| Formula | Space group | Functional | Remark | Result | expt. |
|---|---|---|---|---|---|
| Li₃NiCoMnO₆ | C2, #5 | B3LYP | - | calculated direct band gap 3.74 eV | - |
| Al7O3(PO4)5 | P1 | HSE06 | - | calculated direct band gap 7.16 eV | - |
| Ag₄SiO₄ | P4₂/n, #86 | HSEsol | - | calculated direct band gap 2.43 eV; calculated density 6.71 g/cc; energy above the convex hull of competing phases -4 meV/atom | - |
| CaZrGeO₅ | P1̄, #2 | HSE06 | - | calculated direct band gap 5.68 eV; calculated energy gap including spin-orbit interaction 5.67 eV | - |
| Cs₃Tb₃PuS₈ | R3̄m, #166 | HSE06 | 4f levels left out | calculated direct band gap 2.09 eV | - |
| MgZn₂O₃ | Cmc2₁, #36 | HSE06 | - | calculated direct band gap 3.41 eV; calculated density 4.73 g/cc; energy above the convex hull of competing phases 25 meV/atom | MgZn2O3 (alloy, P63mc): band gap 3.99 eV (film, optical transmission) |
| Ba₃P₄ | Fdd2, #43 | GW (G0W0 from r2SCAN) | - | calculated direct band gap 1.29 eV; quasiparticle weight at the valence band maximum 0.75; Z(CBM) 0.76; calculated energy gap including spin-orbit interaction 1.29 eV; calculated Eg^dir (with SOC) 1.29 eV | - |
| NaBiMoO4(SO4) | I-4 | HSE06 | - | calculated direct band gap 4.78 eV; calculated energy gap including spin-orbit interaction 3.97 eV; calculated Eg^dir (with SOC) 4.13 eV | - |